Laboratory data

Measurements on CdC6O4N2H2 (P21/c, 60 atoms per cell, 298 K, diffraction) yield a volume of the unit cell of 674.8 Å³. Measurements on CuPd (CsCl type, Pm-3m, 2 atoms per cell) yield a volume of the unit cell of 25.83 Å³. Measurements on RbPdF3 (cubic perovskite, Pm-3m, 5 atoms per cell, single crystal) yield a volume of the unit cell of 78.95 Å³. Measurements on V2C (Pbcn, 12 atoms per cell, diffraction) yield a volume of the unit cell of 131.8 Å³. Measurements on KNiCl3 (2H-BaNiO3 type, P63cm, Z = 6) yield a volume of the unit cell of 714 Å³. Measurements on C6H9O4N (Pna21, Z = 4, 291 K, diffraction) yield a volume of the unit cell of 815.4 Å³. By experiment, one obtains for In2Co (Fddd, 48 atoms per cell, diffraction) a volume of the unit cell of 886.3 Å³. Measurements on CuCl (nantokite, zincblende, F-43m, 8 atoms per cell) yield a volume of the unit cell of 159 Å³. Measurements on Sr7Pt3 (Pnma, Z = 4, diffraction) yield a volume of the unit cell of 1369 Å³. Measurements on Nd3Fe5O12 (Ia-3d, Z = 8, 298 K, diffraction) yield a volume of the unit cell of 2006 Å³. Measurements on PrO2 (fluorite, Fm-3m, 12 atoms per cell) yield a volume of the unit cell of 154 Å³. Measurements on Cs2PtF6 (Fm-3m, Z = 4, X-ray powder diffraction) yield a volume of the unit cell of 742.4 Å³. Measurements on Rh2P (anti-fluorite, Fm-3m, 12 atoms per cell, 298 K) yield a volume of the unit cell of 166.6 Å³. By experiment, one obtains for BaB6 (Pm-3m, Z = 1) a volume of the unit cell of 78.18 Å³. By experiment, one obtains for AuAl2 (CaF2 type, Fm-3m, Z = 4) a volume of the unit cell of 215.9 Å³. By experiment, one obtains for HoPO4 (zircon, I41/amd, 24 atoms per cell) a volume of the unit cell of 286.4 Å³. Measurements on TmRhSn (Fe2P type, P-62m, 9 atoms per cell, X-ray diffraction) yield a volume of the unit cell of 181.4 Å³. By experiment, one obtains for Pr (α, hexagonal, P63/mmc, 4 atoms per cell, 298 K) a volume of the unit cell of 138.2 Å³. By experiment, one obtains for Sr4Al6CrO16 (Pna21, Z = 4, diffraction) a volume of the unit cell of 1677 Å³. By experiment, one obtains for AsH17C6N2O5 (P-1, Z = 2, 120 K, diffraction) a volume of the unit cell of 520.7 Å³. Measurements on SrGa2 (AlB2 type, P6/mmm, 3 atoms per cell) yield a volume of the unit cell of 77.33 Å³. By experiment, one obtains for Na2ZnGe2S6 (Cc, Z = 4, 293 K, diffraction) a volume of the unit cell of 998 Å³. Measurements on Ba2MnZn2As2O2 (Sr2Mn2As2O2 type, I4/mmm, Z = 2, neutron diffraction) yield a volume of the unit cell of 351.2 Å³. Measurements on C3HCl2 (P21/c, 24 atoms per cell, 90 K, diffraction) yield a volume of the unit cell of 376.3 Å³.